According to HSE06 hybrid DFT, NaGaH4 (I-42m) has a theoretical minimum direct band gap of 6.45 eV.
According to r2SCAN meta-GGA, NiSiTe (P21/c) has a density of 6.59 g/cc, a formation energy ΔEcp relative to the most competing phases of 146 meV/atom, an energy of cohesion of 4.04 eV/atom and a density of states at the Fermi energy of 0.10 per eV per atom.
According to r2SCAN, B-doped diamond (C) with a dopant concentration of 10^20.35 cm⁻³, annealed at 700 °C after growth at 1700 °C and a hydrogen pressure of 10^−1 bar (remark: hydrogen from H2 or its compound with the anion, whichever gives it the lower chemical potential) has a log10 of the free hole concentration p in cm⁻³ of 20.35 and a supersaturation of the dopant of 0.0559 eV.
At the DFT (PBEsol) level, Tl (P63/mmc) (biaxially strained by +1% in the (0001) plane, cell otherwise fixed) (remark: doubtful: the k-mesh, or the interpolation on it, may be too coarse) shows a min. optical phonon freq. at Γ (imag. as negative) of 31.50 cm^-1.
At the PBEsol on HSE06 bands + SOC level, antifluorite Na2S (Fm-3m) ((001) in-plane biaxial strain of -1%) shows a directionally averaged electron mobility at 300 K of 88.40 cm2/V·s, a directionally averaged electron mobility in the plane of the applied strain at T = 300 K of 88.06 cm2/V·s and an electron mobility perpendicular to the strained plane at 300 K of 89.08 cm2/V·s.
At the r2SCAN+rVV10 level, CsRbTl2I6 (Fm-3m) shows a formation energy per atom of -0.9 eV/atom.
At the DFT (PBEsol) level, rock-salt BaSe (Fm-3m) shows an elastic modulus C44 of 15.39 GPa, a Poisson's ratio (Hill) of 0.262, an aggregate compressional wave velocity VP of 3.720 km/s, an aggregate shear-wave velocity VS of 2.111 km/s and a θD from elastic constants of 213.4 K.
At the GFN1-xTB (tight binding) level, InAlP2 (P-4m2) (-2.4% [100] uniaxial strain) shows an energy relative to the unstrained structure of 3.643 meV/atom and a uniaxial tensile stress (negative in compression) of -2.087 GPa.
According to DD-r2SCANH with spin-orbit coupling, ZrSnN2 (R3m) has a theoretical VBM–CBM gap of 1.8 eV.
At the DFT (PBEsol) level, hexagonal MoP (-1% [11-20] uniaxial strain) shows a mean atomic volume of 14 Å³/atom. In experiments on unstrained MoP (P-6m2), the volume is 14.35 Å³/atom (diffraction).
According to DFT (PBE), CsCuHfSe3 (Cmcm) has a mean atomic volume of 27 Å³/atom.
At the vdW-DF-cx level, Al2H (R-3m) shows a theoretical VBM–CBM gap of 0.0 eV.
According to DFT (PBE), HfRuSi (Ima2) has a formation energy per atom of -0.9 eV/atom.
According to r2SCAN meta-GGA, Tl2Sr2O3 (R-3m) has a total magnetic moment per atom of 0.0 μB per atom.
According to r2SCAN+rVV10, Na3PO4 (I-42m) has a mean atomic volume of 13 Å³/atom.
According to r2SCAN+U, NaLi2FeF6 (R3) has a density of 3.16 g/cc.
At the r2SCAN meta-GGA level, SrZn5 (P6/mmm) shows a highest zone-centre vibrational wavenumber excluding the longitudinal-optical (LO) shift of 214 cm^-1, a min. optical phonon freq. of 94 cm^-1 and an in-phase vibration frequency of Sr and its periodic replicas of 125 cm^-1.
According to r2SCAN+rVV10, CoPtS2Br2 (P-3m1) has a formation energy per atom of -0.5 eV/atom.
According to r2SCAN meta-GGA, PbSnO3 (R3c) has a density of 9.09 g/cc and a formation energy ΔEcp relative to the most competing phases of 59 meV/atom. In the lab, PbSnO3 (phase not stated) shows a density of 8.1 g/cm³.
At the DFT-LDA level, L10 PtZn (P4/mmm) shows a mean atomic volume of 14 Å³/atom. As measured, it has a volume of 14.40 Å³/atom (diffraction).
According to r2SCAN ΔSCF with a full core hole, HS–Si–O–Si(NH)–NH2 dimers has a ΔBE(O 1s) of -0.63 eV and a Si 2p binding energy shift of the left atom of 1.61 eV.
At the DFT (PBE) level, cubic GaAs ((001) in-plane biaxial strain of +3%) shows a mean atomic volume of 25 Å³/atom. Experimentally, unstrained GaAs (F-43m) has a volume of 22.59 Å³/atom (diffraction).
According to PBE0@PBE, GaAlN2 (R3m) has a theoretical minimum direct energy gap of 4.665 eV.
According to GFN1-xTB (tight binding), W2MoS3Se3 (Cm) ((001) in-plane biaxial strain of -1.5%) has a theoretical minimum direct energy gap of 1.741 eV.